DFT results

hybrid DFT (HSE06) run on Li1 S4 Zr2 (P2/m, no. 10), in the Zr2InS4 lattice finished: calculated energy band gap = 0.00 eV
hybrid DFT (HSE06) run on Br1 H2 Tb1 (R-3m, no. 166), holes finished: peak relaxation-time-normalized power factor at 300 K = 5.6 ×10¹⁰ W/(m K² s), peak relaxation-time-normalized power factor at 600 K = 11 ×10¹⁰ W/(m K² s), peak relaxation-time-normalized power factor at 900 K = 15 ×10¹⁰ W/(m K² s)
DFT (LDA) run on BiTeI (P3m1) finished: cell volume per atom = 35.7 Å³/atom
BLYP run on Co1 Ta1 (P4/nmm, no. 129) (remark: doubtful) finished: enthalpy of formation = -0.12 eV per atom
r2SCAN+rVV10 run on Fm-3m KCl(110) on Pn-3m Cu2O(110) finished: shortest interfacial contact distance = 2.15 Å
r2SCAN+rVV10 run on Ca2 O8 Pd1 V2 (P2_1/c, no. 14) finished: cell volume per atom = 14.0 Å³/atom
DFT (r2SCAN) run on Ag3 F8 In1 (P1, no. 1) finished: E_hull = 78 meV/atom, cohesive energy (E_coh) = 3.23 eV per atom, crystallographic density D_x = 4.80 g/cm3
DFT (r2SCAN) run on Cu1 F6 In1 Mg1 (P4_2nm, no. 102) finished: CIELAB lightness L* = 22, CIE a* = 11, colour coordinate b* = 4, metric chroma C*_ab = 11
HSE06 + SOC run on B1 N3 Sr3 (P4/mmm, no. 123), holes finished: thermopower at 900 K for a doping level of 1e+18 cm⁻³ = 684 uV/K, thermopower at 900 K for a doping level of 1e+19 cm⁻³ = 488 uV/K, thermopower at 900 K for a doping level of 1e+20 cm⁻³ = 292 uV/K, thermopower at 900 K for a doping level of 1e+21 cm⁻³ = 106 uV/K
DFT (r2SCAN) run on B3 Mo5 (Fmmm, no. 69), S at the B position (SB) (10-fold site), sublattice concentration 1/12 finished: unit-cell parameter a = 8.344 Å, cell length b = 8.343 Å, lattice parameter c = 10.93 Å, mean dopant-site bond length (CN = 10) = 2.579 Å, lattice volume change on a per-atom basis = 1.250 %
DFT (r2SCAN) run on Cr5 Ni1 V6 (Immm, no. 71) finished: ρλ figure of merit along the worst transport axis = 13.3 ×10⁻¹⁶ Ω m², spin polarization P of the electric current = -6 %
PBEsol+DMFT at 600 K with a fixed double counting run on La1 Sb4 V3 (Cm, no. 8), double counting: fixed, bands: pbesol, kelvin: 600 finished: proportion of states on the magnetic ions at the poorer edge of the DMFT band gap, defined as 0 if the gap is absent or set by a broad band = 0.00 %
revPBE run on Cs2ZnGe3Se8 (P212121) (remark: it relaxed far from the starting structure) finished: enthalpy of formation = -0.65 eV per atom
DFT (r2SCAN) run on Al4 Co2 Hf1 Sc1 (Amm2, no. 38) finished: ρλ figure of merit along the worst transport axis = 19.6 ×10⁻¹⁶ Ω m²
DFT (PBEsol) run on Ag1 I1 Te1 (C2/m, no. 12) finished: cell volume per atom = 30.7 Å³/atom
DFT (r2SCAN) run on maldonite (Au2Bi) finished: total e–ph coupling constant = 1.08, relative contribution of the three lowest phonon branches to λ = 47 %, SC transition temperature (Tc) = 2.8 K, superconducting Tc from anisotropic theory = 3.0 K, superconducting transition temperature from the McMillan formula = 2.9 K, Tc (Allen-Dynes) = 3.1 K [experiment: superconducting temperature 1.7 K (roughly, by resistivity and heat capacity, on a single crystal)]
HSE06 + SOC run on Al1 O6 Pt1 Ta1 (P4_2nm, no. 102), electrons finished: maximum S²σ/τ at 300 K for abs(S) ≥ 100 μV/K = 3.2 ×10¹⁰ W/(m K² s)
r2SCAN+D3(BJ) run on Pt2 Se6 Sn1 (P-3m1, no. 164), +0.5% isotropic strain within the (0001) plane finished: lattice strain perpendicular to the (0001) planes = -0.883 %
r2SCAN+rVV10 run on Ir1 O6 Si2 (P-1, no. 2) finished: magnetization M = 0.00 μB/atom
r2SCAN+rVV10 run on Bi3 Cl7 S1 (P3m1, no. 156) finished: valence-band hole effective mass within the ab plane = 3.3 mₑ, hole effective mass along c = 36 mₑ
r2SCAN+U run on TiV2O4 (Fd-3m) finished: magnetization M = 0.00 μB/atom
DFT (r2SCAN) run on rhombohedral trinickel diselenide finished: F_vib(50 K) = 34 meV/atom, F_vib(100 K) = 32 meV/atom, F_vib(200 K) = 16 meV/atom, F_vib(298 K) = -10 meV/atom, F_vib(600 K) = -134 meV/atom, F_vib(1000 K) = -356 meV/atom
DFT (r2SCAN) run on Ho6 O12 W1 (R-3, no. 148), at T = 600 K finished: cubic anharmonic force as a percentage of the harmonic force at classical thermal displacements = 21, percentage contribution of four-phonon processes to the scattering of heat-carrying phonons = 18, wave-like tunneling share of κ_L in percent = 28
DFT (r2SCAN) run on Hg2 Si1 Te4 (I-42m, no. 121), (101) surface, film 11.1 angstroms in thickness finished: surface IP = 5.38 eV